Computed values

BiReO₄ (space group No. 63), (110) surface plane by r2SCAN -> surface energy σ 0.99 J/m^2
Ca₂PuI₆ (space group No. 12) by r2SCAN+rVV10 -> saturation magnetic polarisation Js 0.19 T, spin polarization at the Fermi level 100 %
BaLaReN₄ (space group No. 11) by r2SCAN -> conduction-band effective mass at 4° from the c axis 0.80 m0, electron effective mass along [010] 0.92 m0, mn* at 4° to the bc-plane normal 6.1 m0
Ba₆Mn₅O₁₅ (space group No. 155) by r2SCAN+U -> Ba 5p electron count per atom (filled states) 5.9, mean energy of the filled barium 5p states measured from the valence band edge -11.61 eV, Mn 3d electron count per atom (filled states) 4.9, mean energy of the filled manganese 3d states measured from the valence band edge -4.04 eV, O 2p electron count per atom (filled states) 5.1, mean energy of the filled oxygen 2p states measured from the valence band edge -2.98 eV
Zn₂Mn₉O₁₃ (space group No. 2) by r2SCAN+U -> average net Bader charge per Zn atom 1.29 e, average net Bader charge per Mn atom 1.62 e, average net Bader charge per O atom -1.32 e
YTaO4 (space group Cmc21), +1.5% uniaxial strain along [001] by PET-MAD-S 1.6+D3(BJ) (machine-learned potential) -> average volume per atom 12.9 Å³ per atom; vs experimental value: unstrained YTaO4 (P2/c): volume = 12.25 Å³/atom (diffraction)
CsTlMoBr₆ (space group No. 163) by r2SCAN+U+rVV10 -> size of the spin moment per thallium atom with spin-orbit interaction included 0.23 μB, size of the spin moment per molybdenum atom with spin-orbit interaction included 2.22 μB, net spin magnetisation including spin-orbit coupling 2.00 μB per formula unit
FrAuO2 (space group Cmcm) by r2SCAN+rVV10 shifted to the HSE06 gap -> refractive index along the a axis at 589 nm 1.71, n (E ∥ b, λ = 589 nm) 2.00, refractive index along the c axis at 589 nm 2.14
Y₆CrSi₂S₁₄ (space group No. 1), 600 K by r2SCAN -> lattice thermal conductivity 0.97 W/(m K), κL (isotopically pure) 0.97 W/(m K), κ_lat (grain size 100 nm) 0.87 W/(m K), lattice thermal diffusivity 0.50 mm²/s, isochoric volumetric heat capacity 1.93 MJ/(m³ K), heat-capacity-weighted anharmonic linewidth (% of frequency) 5.0
WC-type NbN (space group P-6m2) by r2SCAN -> absorption cross section per unit volume of a small sphere in water from 400 to 700 nm 5.5 μm²/μm³, absorption cross section per unit volume of a small sphere in water from 700 to 1350 nm 1.9 μm²/μm³
ZnPb₄S₄Se (space group No. 1) by r2SCAN -> average volume per atom 26.2 Å³ per atom
SrCa₂PuO₆ (space group No. 146) by r2SCAN -> average volume per atom 15.3 Å³ per atom
SnGeSiO₆ (space group No. 149) by rigid-ion Morse (force field) -> average volume per atom 9.9 Å³ per atom
LaZr/a-HfO₂ gate stack by r2SCAN (remark: a learned potential made the glass) -> metal work function after separation from the dielectric 2.772 eV, unrelaxed work of separation 2.949 J/m^2
La₂ScAlO₆ (space group No. 14), Al_Sc by r2SCAN with HSE06 band edges -> spectral width of the emission at room temperature (e⁻ capture, initial q = +1) 0.60 eV
SrMgCu₂Zn₂ (space group No. 164) by HSE06 -> lowest q = 0 optical phonon frequency ν_opt (minus sign if imaginary) 74.95 cm-1